CuAgCdSnS2Se2 [P1] | r2SCAN-L | volume per atom 25 Å³ per atom
marcasite FeTe2 | DFT (r2SCAN) | volume per atom 21 Å³ per atom [lab value: volume 21.44 Å³/atom (diffraction)]
KAgHgS2 [C2/m], (010) biaxial strain, ε = +3% | SevenNet-l3i5 (machine-learned potential) | volume per atom 30 Å³ per atom
C10H15NO [P21] | r2SCAN+rVV10 | volume per atom 8 Å³ per atom
Ag2ZnGeSeS3 [Cm] | DFT (PBEsol) | volume per atom 22 Å³ per atom
La4ZnCd2HgSi4 [C2], at 3 GPa | PET-OMAD-S (machine-learned potential) | volume per atom 23 Å³ per atom
Ga2(SeO4)3 [R-3] | r2SCAN+rVV10 | volume per atom 13 Å³ per atom
NbCo4Ti5 [P4/mmm], at 9 GPa | CHGNet 0.3.0 (machine-learned potential) | volume per atom 13 Å³ per atom
CuHf [Pm-3m] | DFT (PBEsol) | volume per atom 16 Å³ per atom
pyrochlore-type Sc2Si2O7 | DFT (PBEsol) | volume per atom 9 Å³ per atom [lab value: Sc2Si2O7 (C2/m): volume 11.47 Å³/atom (diffraction)]
La3Pd4Sn6 [Pnma] | DFT (r2SCAN) | volume per atom 24 Å³ per atom
PdInSn [P4mm], at 4 GPa | DFT (r2SCAN) | volume per atom 20 Å³ per atom
Pt5PdCo6 [Immm], +1.6% biaxial strain in the (001) plane | EAM (force field) | volume per atom 13 Å³ per atom
ZrCd3 [Pm-3m] | DFT (r2SCAN) | volume per atom 21 Å³ per atom [lab value: ZrCd3 (P4/mmm): volume 20.99 Å³/atom (diffraction)]
PdTi2O6 [Cmmm] | r2SCANh | volume per atom 10 Å³ per atom
Hf2Pt2AlBi [I-42d] | DFT (r2SCAN) | volume per atom 21 Å³ per atom
HfZrSeO5 [Pm] | HSE06+D3 | volume per atom 13 Å³ per atom
BaCu3Si [P4/nmm] | r2SCAN+rVV10 | volume per atom 19 Å³ per atom
TaSn [Pnma] | DFT (r2SCAN) | volume per atom 21 Å³ per atom
TaPd6Zn [P4/mmm] | DFT (PBEsol) | volume per atom 15 Å³ per atom
LiSrP3O9 [P-1] | DFT (r2SCAN) | volume per atom 12 Å³ per atom [lab value: volume 12.39 Å³/atom (296 K, diffraction)]
Co2FeGa [Fm-3m] | revTPSS | volume per atom 11 Å³ per atom [lab value: volume 11.80 Å³/atom (diffraction)]
Ca4ScMg5 [P4/mmm] | DFT (r2SCAN) | volume per atom 30 Å³ per atom
Ni4CuN [C2/c] | DFT (r2SCAN) | volume per atom 10 Å³ per atom
Bi4Te2S [R-3m] | optB86b-vdW | volume per atom 32 Å³ per atom
Cs2Pu(PO4)2 [P-3m1] | r2SCAN+U | volume per atom 20 Å³ per atom
Zr3Zn [I4/mmm] | r2SCAN+SOC | volume per atom 21 Å³ per atom
CsInTe2 [I-42d] | DFT (r2SCAN) | volume per atom 44 Å³ per atom [lab value: CsInTe2 (C2/c): volume 42.56 Å³/atom (293 K, diffraction)]
Sr2TaWO6 [Fm-3m] | r2SCAN+U | volume per atom 13 Å³ per atom
Ag2SiO3 [P212121], spin-unpolarized | DFT (r2SCAN) | volume per atom 13 Å³ per atom [lab value: Ag2SiO3 (P212121): volume 13.35 Å³/atom (diffraction)]
CuHfP2 [P4/nmm] | DFT (LDA) | volume per atom 14 Å³ per atom
RbYIn2Br6 [R3] | DFT (r2SCAN) | volume per atom 39 Å³ per atom